| Compound | Space group | System | experiment | Method | Remark | Result |
|---|---|---|---|---|---|---|
| RbSeH | P2_1/m | - | - | r²SCAN+rVV10 | - | square root of the per-axis mean-square displacement (MSD) of Rb at 298 K 0.193 Å; square root of the per-axis mean-square displacement (MSD) of H at 298 K 0.308 Å; square root of the per-axis mean-square displacement (MSD) of Se at 298 K 0.193 Å |
| LiGe | I4_1/a | - | - | DFT-r2SCAN | - | mean Li Bader volume 3.8 Å^3; mean Ge Bader volume 30.3 Å^3 |
| Cu2TiF6 | P-31m | - | - | DFT-PBEsol | without LO-TO splitting | ω_max(Γ) 500 cm⁻¹ |
| Y2AuZn3 | Fmmm | - | - | DFT-r2SCAN | - | width of the energy range where the principal components of Re ε differ in sign 0.00 eV; avg. Im ε_inter for λ from 800 to 2500 nm 34 |
| CaZn2Ga2N4 | Cm | - | - | DFT-HSE06 | - | calculated band-gap energy 2.18 eV |
| MgZn3Se4 | P-43m | Cr-on-Mg substitution (Cr_Mg) | - | r²SCAN with HSE06 band edges | - | zero-phonon line energy E_ZPL for capture of an electron by the defect with charge +1 1.68 eV; Franck–Condon shift for electron capture at charge +1 0.31 eV; average phonon energy ⟨ħω⟩ for electron trapping at a defect of charge +1 23 meV; lower limit of the Huang-Rhys parameter for electron capture at q = +1 13.7; classical energy barrier to non-radiative electron capture by the defect in charge state +1 1.53 eV; emission peak energy for radiative electron capture in charge state +1 1.37 eV |
| LaSb5O12 | R-3m | - | - | DFT-r2SCAN | - | ratio of bulk modulus to shear modulus 1.55; longitudinal sound velocity 5.38 km s⁻¹; shear sound velocity 3.17 km s⁻¹; mean acoustic wave velocity 3.52 km s⁻¹; θ_D 432 K; minimum lattice thermal conductivity κ_min 1.1 W m⁻¹ K⁻¹ |
| C2/m HgCdO2(100) on Pmc21 ScAlN2(010) [wurtzite (10-10)] | - | - | - | r²SCAN+rVV10 | - | work of separation W_sep 1.86 J m-2; closest atomic contact across the interface 2.09 Å; interfacial dipole shift 0.93 eV |
| PbTe (lead telluride) | P6_3/mmc | - | PbTe (phase not stated): band gap = 0.31 eV (298 K, direct, at L point) | DFT-HSE06 | - | calculated band-gap energy 0.44 eV |
| LaMn3AlN4 | P-1 | - | - | DFT-r2SCAN | - | largest site-resolved magnetic moment 3.51 μB; magnetic polarization J 0.00 T; E(lowest non-FM order) − E(FM) -373 meV per magnetic atom |
| CdCu2ZnO4 | Pmmm | - | - | TASK | - | reflectance R at λ = 589 nm 16.91 %; refractive index at a wavelength of 589 nm 2.030; k at 589 nm 0.769; refractive index at a wavelength of 193 nm 1.571; k at 193 nm 0.635 |
| half-Heusler ZrCoSb | F-43m | - | Debye temperature = 376 K (polycrystal, 96% dense, from elastic constants, from pulse-echo sound velocities) | DFT-r2SCAN | - | upper limit of the phonon spectrum 288 cm⁻¹; frequency of the uppermost LO branch as q → 0 288 cm⁻¹; average phonon frequency ⟨ω⟩ 185 cm⁻¹; Debye temperature θ_D from the average phonon frequency 354 K; largest phonon DOS gap 0 cm⁻¹; ZPE 34.3 meV atom⁻¹ |
| TaVW14 | Cmmm | - | - | DFT-r2SCAN | - | absorption cross section per unit volume of a small sphere in water from 400 to 700 nm 11 μm²/μm³; absorption cross section per unit volume of a small sphere in water from 700 to 1350 nm 4.5 μm²/μm³ |
| C6H8CdI2N4 | C2/c | - | - | r²SCAN+rVV10 | - | C11 27.2 GPa; C12 5.4 GPa; C13 11.6 GPa; C22 22.2 GPa; C23 11.0 GPa; C33 17.0 GPa |
| MgScHf | P3m1 | - | - | revTPSS | - | density of states N(E) averaged over approximately E_F ± 0.2 eV 0.973 states/eV per atom; mean Fermi velocity ⟨v_F⟩ 1.871 10⁵ m/s |
| MoMnFeAl | P4mm | ε_biax = +1.2% in the (100) plane | - | DFT-HSE06 | - | minimum optical phonon frequency ω_min at the Γ point (imaginary modes negative) 170.9 cm⁻¹ |
| YRh6Ga5 | Cmmm | - | - | DFT-r2SCAN | - | bulk elastic modulus 184 GPa |
| YFe2P2 | I4/mmm | on the lattice of YRu2P2 | - | r²SCAN+rVV10 | - | calculated band-gap energy 0.00 eV |
| Ca2Cu2Ga | C2/c | - | - | DFT-r2SCAN | - | imaginary dielectric function ε_2 (interband only) at 0.5 eV 74; imaginary dielectric function ε_2 (interband only) at 0.75 eV 56; imaginary dielectric function ε_2 (interband only) at 1 eV 33; imaginary dielectric function ε_2 (interband only) at 1.25 eV 28; imaginary dielectric function ε_2 (interband only) at 1.5 eV 22; imaginary dielectric function ε_2 (interband only) at 2 eV 12 |
| VMnFe2 | P4/mmm | - | - | DFT-r2SCAN | - | avg. Im ε_inter for λ from 800 to 2500 nm 44 |
| ErSi (erbium monosilicide) | Pnma | - | - | DFT-r2SCAN | - | electric field gradient V_zz at Si -2.75 ×10²¹ V/m²; (V_xx − V_yy)/V_zz at the Si site 0.53 |
| Ti2Ge3Si | Pmma | - | - | DFT-r2SCAN | - | α_V/3 at 300 K 10.8 10⁻⁶/K; mean coefficient of linear thermal expansion from 300 to 1000 K 11.6 10⁻⁶/K; coefficient of thermal expansion at 300 K in the full quasiharmonic approximation 11.3 10⁻⁶/K; thermal expansivity due to electrons 0.1 10⁻⁶/K; average Gruneisen parameter at 300 K 1.52; rate of pressure rise with temperature at constant volume at 300 K 3.7 MPa/K |
| Cs5Nb2S4Cl9 | Immm | Cl vacancy defect (v_Cl), 8l Wyckoff site, x = 0, y = 0.25, z = 0.13 | - | DD-RSH-CAM | - | donor level (+/0) above E_v 1.51 eV; donor level (+/0) below E_c 2.65 eV; acceptor level (0/-) above E_v 2.76 eV; acceptor level (0/-) below E_c 1.39 eV; double acceptor level (-/2-) above E_v 4.03 eV; double acceptor level (-/2-) below E_c 0.13 eV |
| Cs2KRh(CN)6 | P2_1/c | p-type transport | - | HSE06 + spin-orbit coupling | The holes are so heavy that they may hop rather than move in bands, which the calculation assumes | thermoelectric power at 600 K and a carrier density of 1e+18 cm⁻³ 786 uV/K; thermoelectric power at 600 K and a carrier density of 1e+19 cm⁻³ 588 uV/K; thermoelectric power at 600 K and a carrier density of 1e+20 cm⁻³ 389 uV/K; thermoelectric power at 600 K and a carrier density of 1e+21 cm⁻³ 187 uV/K |
| MnIn2SnO6 | R3 | at 600 kelvin | - | r²SCAN+U | - | κ_L along a in a single 100 nm grain 3.3 W m⁻¹ K⁻¹; intragrain lattice thermal conductivity along b for a grain size of 100 nm 3.3 W m⁻¹ K⁻¹; phonon thermal conductivity in the c direction inside one 100 nm grain 3.0 W m⁻¹ K⁻¹ |
| Cd2Si2P3As | C2 | - | - | DFT-PBEsol | - | bulk elastic modulus 79 GPa |
| KMoO2 | R-3m | - | - | r²SCAN+U | - | largest site-resolved magnetic moment 1.78 μB; magnetic polarization J 0.00 T; E(lowest non-FM order) − E(FM) -61.4 meV per magnetic atom |
| La3SiC2O9F3 | Amm2 | - | - | DFT-r2SCAN | doubtful | orientationally averaged effective hole mass (harmonic average) 2.826 m₀ |
| C8H16N2O3 | P-1 | - | - | r²SCAN+rVV10 | - | splitting of the top two valence bands 0.00 eV |
| NaNO | P2_1/c | - | - | DFT-r2SCAN | - | ratio of bulk modulus to shear modulus 2.07; longitudinal sound velocity 5.42 km s⁻¹; shear sound velocity 2.94 km s⁻¹; mean acoustic wave velocity 3.28 km s⁻¹; θ_D 432 K; minimum lattice thermal conductivity κ_min 1.2 W m⁻¹ K⁻¹ |
| V3O5F | Pc | - | - | r²SCAN+U | - | calculated min. direct gap 0.60 eV |
| GaAl4Sb5 | I-4m2 | (100) face, slab thickness = 4.4 Å | - | PET-MAD-S 1.6 (machine-learned potential) | - | specific surface energy 0.53 J m-2 |